DFT results

Crystal, Symmetry, System, Functional, Remark, Result, measured
tetragonal BaMoS4, "I4_1/a, tetragonal", under biaxial strain of +1.6% in the (001) plane, DFT-HSE06, -, lattice constant a 6.560 Å; c-axis lattice parameter 16.20 Å; ρ 3.445 g/cc; nearest-neighbor distance averaged over all atoms 2.361 Å; shortest bond length from S to its first coordination sphere 2.176 Å; distance from S to its farthest first-shell neighbor 2.176 Å, -
triclinic RuTeCl, "P-1, triclinic", -, r2SCAN+rVV10, -, lattice constant a 3.795 Å; unit-cell parameter b 6.148 Å; c-axis lattice parameter 6.633 Å; ρ 6.630 g/cc; nearest-neighbor distance averaged over all atoms 2.460 Å, -
Pb2Nb2O3(SeO3)4, C2/c, -, HSE06+D3, -, lattice constant a 26.422 Å; unit-cell parameter b 6.966 Å; c-axis lattice parameter 7.635 Å; unit cell parameter beta 94.35 deg, -
monoclinic MoNbAs3, "C2/m, monoclinic", "substitutional germanium impurity at the arsenic site (next to 3 Mo and 1 Nb), substitution level 1/18", DFT-r2SCAN, -, lattice constant a 13.88 Å; unit-cell parameter b 3.302 Å; c-axis lattice parameter 10.03 Å; ⟨d⟩ from the doped site to its 4 NNs 2.611 Å; change in average atomic volume -0.527 %, -
HgSnAs2, I-42d, "In substituting for Sn, 1 in 8", DFT-r2SCAN, -, lattice constant a 6.117 Å; c-axis lattice parameter 12.17 Å; ⟨d⟩ from the doped site to its 4 NNs 2.638 Å; change in average atomic volume -0.233 %, -
tetragonal HgSe, "P4_2/mnm, tetragonal", -, DFT-r2SCAN, -, lattice constant a 7.551 Å; c-axis lattice parameter 4.389 Å; ρ 7.420 g/cc; nearest-neighbor distance averaged over all atoms 2.638 Å, "HgSe (zincblende, F-43m): density = 8.24 g/cm³ (calculated from unit cell)"
B11 TiAg, P4/nmm, -, DFT-r2SCAN, -, lattice constant a 2.901 Å; c-axis lattice parameter 8.172 Å, a = 2.903 Å
scheelite SrWO4, I41/a, -, DFT-PBE, -, lattice constant a 5.489 Å; c-axis lattice parameter 12.136 Å, "a = 5.4, c = 11.91 Å (scheelite type)"
tetragonal Li2O, "P4_2/mnm, tetragonal", -, DFT-PBEsol, -, lattice constant a 4.286 Å; c-axis lattice parameter 3.061 Å; ρ 1.765 g/cc; nearest-neighbor distance averaged over all atoms 1.889 Å; shortest bond length from O to its first coordination sphere 1.889 Å; distance from O to its farthest first-shell neighbor 1.909 Å, "Li2O (Fm-3m): density = 2010 kg/m³ (298 K, theoretical density)"
MgPb3S3Se, R3m, -, DFT-HSE06, -, lattice constant a 4.106 Å; c-axis lattice parameter 40.96 Å; ρ 6.838 g/cc; nearest-neighbor distance averaged over all atoms 2.884 Å, -
tetragonal InAl2P3, "I-4m2, tetragonal", at a pressure of 6 GPa, DFT-r2SCAN, -, lattice constant a 3.885 Å; c-axis lattice parameter 16.48 Å; ρ 3.494 g/cc; nearest-neighbor distance averaged over all atoms 2.354 Å; shortest bond length from P to its first coordination sphere 2.326 Å; distance from P to its farthest first-shell neighbor 2.477 Å, -
orthorhombic RhAlCu2, "Pmm2, orthorhombic", -, DFT-r2SCAN, -, lattice constant a 2.730 Å; unit-cell parameter b 8.216 Å; c-axis lattice parameter 4.578 Å; ρ 8.311 g/cc; nearest-neighbor distance averaged over all atoms 2.521 Å; shortest bond length from Rh to its first coordination sphere 2.540 Å, -
orthorhombic Cu2SnS3, "Imm2, orthorhombic", -, DFT-r2SCAN, -, lattice constant a 3.876 Å; unit-cell parameter b 11.49 Å; c-axis lattice parameter 5.385 Å; ρ 4.736 g/cc; nearest-neighbor distance averaged over all atoms 2.318 Å; average distance from Sn to its 4 nearest neighbors 2.463 Å, "Cu2SnS3 (cubic, F-43m): density = 4.69 g/cm³ (X-ray density)"
cubic BaF2, Fm-3m, -, r2SCAN0, -, lattice constant a 6.175 Å, a = 6.18 Å (CaF2 type (C1))
antifluorite K2Te, -, -, DFT-r2SCAN, -, lattice constant a 8.180 Å, a = 8.152 Å (antifluorite)
Ta4N3, I4/mmm, +1.6% uniaxial strain along [001], DFT-r2SCAN, -, lattice constant a 4.367 Å; c-axis lattice parameter 8.714 Å; ρ 15.31 g/cc; nearest-neighbor distance averaged over all atoms 2.182 Å; shortest bond length from Ta to its first coordination sphere 2.179 Å; distance from Ta to its farthest first-shell neighbor 2.341 Å, -
orthorhombic Ba2In2Se5, "Pbca, orthorhombic", -, B3LYP, -, lattice constant a 12.690 Å; unit-cell parameter b 14.093 Å; c-axis lattice parameter 13.610 Å, "a = 12.225, b = 13.657, c = 13.182 Å (diffraction, on the paper's own axes)"
monoclinic FeCoPd4Ni5, "Cm, monoclinic", under biaxial strain of -3% in the (001) plane, DFT-PBEsol, -, lattice constant a 12.71 Å; unit-cell parameter b 3.538 Å; c-axis lattice parameter 5.994 Å; ρ 10.65 g/cc; nearest-neighbor distance averaged over all atoms 2.460 Å; shortest bond length from Co to its first coordination sphere 2.429 Å, -
tetragonal CoF2, "P4_2/mnm, tetragonal", -, LAK, -, lattice constant a 4.697 Å; c-axis lattice parameter 3.222 Å, "a = 4.695, c = 3.18 Å (rutile)"
tetragonal KTaAs2, "I-42d, tetragonal", -, DFT-HSE06, -, lattice constant a 7.121 Å; c-axis lattice parameter 10.77 Å; ρ 4.499 g/cc; nearest-neighbor distance averaged over all atoms 2.682 Å; shortest bond length from K to its first coordination sphere 3.404 Å; distance from K to its farthest first-shell neighbor 3.404 Å, -
Nb5MoRu4, P4/mmm, -, DFT-r2SCAN, -, lattice constant a 3.198 Å; c-axis lattice parameter 15.62 Å; ρ 10.03 g/cc; nearest-neighbor distance averaged over all atoms 2.734 Å, -
orthorhombic La2CuO4, -, -, DFT-PBEsol, -, lattice constant a 5.261 Å; unit-cell parameter b 13.00 Å; c-axis lattice parameter 5.466 Å; ρ 7.204 g/cc; nearest-neighbor distance averaged over all atoms 2.137 Å, "a = 5.352, b = 13.157, c = 5.4 Å (diffraction, on the paper's own axes), density = 7.03 g/cm³ (single crystal, annealed in N2)"
D03 Mn3Si, -, -, rVV10, -, lattice constant a 5.634 Å, a = 5.72 Å (D0_3)
tetragonal MgSnN2, "I-42d, tetragonal", -, DFT-HSE06, -, lattice constant a 4.821 Å; c-axis lattice parameter 9.539 Å; ρ 5.124 g/cc; nearest-neighbor distance averaged over all atoms 2.072 Å, -
Y6In2O, Fm-3m, -, DFT-r2SCAN, -, lattice constant a 9.688 Å; ρ 5.691 g/cc; nearest-neighbor distance averaged over all atoms 2.618 Å, -
tetragonal InAl4Sb5, "I-4m2, tetragonal", under biaxial strain of -2.4% in the (001) plane, DFT-r2SCAN, -, lattice constant a 4.315 Å; c-axis lattice parameter 31.96 Å; ρ 4.642 g/cc; nearest-neighbor distance averaged over all atoms 2.671 Å; shortest bond length from Sb to its first coordination sphere 2.652 Å; distance from Sb to its farthest first-shell neighbor 2.785 Å, -
monoclinic CuGaOS, "P2_1/c, monoclinic", -, DFT-HSE06, -, "lattice constant a 8.617 Å; unit-cell parameter b 5.434 Å; c-axis lattice parameter 5.871 Å; ρ 4.389 g/cc; nearest-neighbor distance averaged over all atoms 2.057 Å; ∠(a, c) of the conventional cell 93.63 deg", -
InGa2PAs2, I-4m2, -, DFT-r2SCAN, -, lattice constant a 4.046 Å; c-axis lattice parameter 17.35 Å; ρ 5.089 g/cc; nearest-neighbor distance averaged over all atoms 2.457 Å, -
orthorhombic TiMnCoPt, "Pmmm, orthorhombic", -, DFT-PBEsol, -, lattice constant a 3.585 Å; unit-cell parameter b 3.778 Å; c-axis lattice parameter 3.848 Å; ρ 11.37 g/cc; nearest-neighbor distance averaged over all atoms 2.604 Å, -
γ-Ni2SiO4, -, "substitutional nitrogen impurity at the oxygen site, substitution level 1/16", DFT-r2SCAN, -, lattice constant a 8.036 Å; average distance from the dopant atom to the nearest neighboring atom 1.758 Å; change in average atomic volume -0.205 %, -
monoclinic BaAg2TiF8, "P2/m, monoclinic", under biaxial strain of +0.75% in the (100) plane, DFT-r2SCAN, -, lattice constant a 4.497 Å; unit-cell parameter b 7.665 Å; c-axis lattice parameter 5.550 Å; ρ 4.824 g/cc; nearest-neighbor distance averaged over all atoms 2.106 Å; out-of-plane strain normal to (100) -0.560 %, -
hexagonal BeY3CrS7, "P6_3, hexagonal", "substitutional antimony impurity at the sulfur site (site 2 of 3), substitution level 1/14", DFT-r2SCAN, not the ground state, lattice constant a 9.620 Å; c-axis lattice parameter 6.096 Å; ⟨d⟩ from the doped site to its 2 NNs 2.715 Å; change in average atomic volume 2.543 %, -